Simulation summary

Q: What does HSE06 give for Ag2BeBr4 (I-42m)?
A: The theoretical least direct gap is 3.72 eV and the theoretical band gap with spin-orbit coupling is 3.65 eV.

Q: What does HSE06 give for HgGa2S2 (R-3m)?
A: The theoretical least direct gap is 1.71 eV.

Task: estimate the HSE06 result for Cs2PtBr4Cl2 (I4/mmm).
Answer: theoretical least direct gap 2.38 eV, theoretical band gap with spin-orbit coupling 2.18 eV and theoretical least direct gap with spin-orbit coupling 2.42 eV

Experiment gives BaIn2O4 (P21/c) a band gap of 2.8 eV (monoclinic, powder, diffuse reflectance).
Q: What does vdW-DF3-opt2 give for BaIn2O4 (P21/c)?
A: The theoretical least direct gap is 1.31 eV.

Q: What does r2SCAN give for Ca2CuF6 (Cmce)?
A: The theoretical least direct gap is 2.42 eV.

Task: estimate the HSE06 result for Ba2ZnO2F2 (I4/mmm).
Answer: theoretical least direct gap 4.12 eV and theoretical band gap with spin-orbit coupling 2.98 eV

Q: What does HSE06 give for Ba2Ca(HPO4)2(H2PO4)2 (P21/c)?
A: The theoretical least direct gap is 7.42 eV and the theoretical band gap with spin-orbit coupling is 7.42 eV.

Task: estimate the HSE06 result for Be13C5N2 (I-4m2).
Answer: theoretical least direct gap 2.36 eV

Q: What does r2SCAN+rVV10 give for AgBe2AlTe4 (I-4)?
A: The theoretical least direct gap is 1.98 eV.

Task: estimate the HSE06 result for Nb2Co2InBi (I-42d).
Answer: theoretical least direct gap 1.06 eV, theoretical band gap with spin-orbit coupling 0.96 eV and theoretical least direct gap with spin-orbit coupling 0.96 eV

Task: estimate the r2SCAN result for Sr3TcH7 (P63/mmc).
Answer: theoretical least direct gap 1.24 eV

Task: estimate the r2SCAN result for K2NaAgF6 (Fm-3m).
Answer: theoretical least direct gap 1.34 eV